Computed values

At the SCAN level, tetragonal Pb$_2$SnS$_2$Se (No. 139) (ε$_{biax}$ = +0.75% in the (001) plane) shows an energy relative to the unstrained structure of 1.312 meV per atom and an average of the two in-plane principal stresses (tension taken as positive) of 1.032 GPa. According to DFT (r2SCAN), LiMoF4 (I41md) has a crystal density of 4.14 g/cc and a cohesive energy per atom of 4.57 eV atom⁻¹. According to DFT (PBEsol), rhombohedral WMoN (No. 160) has a density of states within about 0.2 eV of the Fermi energy of 0.543 states/eV per atom, a Fermi velocity averaged over the Fermi surface of 4.074 10⁵ m/s, a directionally averaged bare plasma frequency of 4.695 eV, a basal-plane Drude plasma energy ħω_p of 5.012 eV, an unscreened plasma frequency along c of 3.986 eV and a ρ$_{0λ}$ averaged over transport directions of 10.30 10⁻¹⁶ Ω m². At the hybrid DFT (HSE06) level, LuAlTeO6 (P312) shows an average volume per atom of 11.5 A^3/atom. At the DFT (r2SCAN) level, AlB2-type BaGa$_2$ shows a crystal density of 5.31 g/cc, an E$_{hull}$ (compound itself excluded from the hull) of -52 meV per atom, a cohesive energy per atom of 3.15 eV atom⁻¹ and a density of states at the Fermi level of 0.61 per eV per atom. At the DFT (r2SCAN) level, tetragonal Fe$_7$Be$_5$Si$_7$ (No. 107) shows an average volume per atom of 9.7 A^3/atom. At the r2SCAN+U level, monoclinic TiVF$_6$ (No. 14) shows a calculated band gap E$_g$ of 1.08 eV. According to revPBE, CrB-type NbB (Cmcm) has a calculated band gap E$_g$ of 0.00 eV. Measurements on it find a band gap of 0 eV (B_f, a metal, no gap). According to DFT (PBEsol), Li3Sb (Fm-3m) (at 4.5 GPa) has a bulk modulus B of 50 GPa. According to DFT (r2SCAN), SrRh2Sb2 (I4/mmm) has a crystal density of 7.80 g/cc, a cohesive energy per atom of 4.29 eV atom⁻¹ and a density of states at the Fermi level of 0.64 per eV per atom. According to DFT (PBE), LuCuSi (P63/mmc) has an average volume per atom of 17.6 A^3/atom. Measurements on it find a volume of 17.33 Å³/atom (diffraction). According to GFN1-xTB (tight binding), tetragonal Al$_4$NPAs$_2$ (No. 111) has a lowest optical phonon frequency at Γ (imaginary shown as negative) of 74.46 1/cm.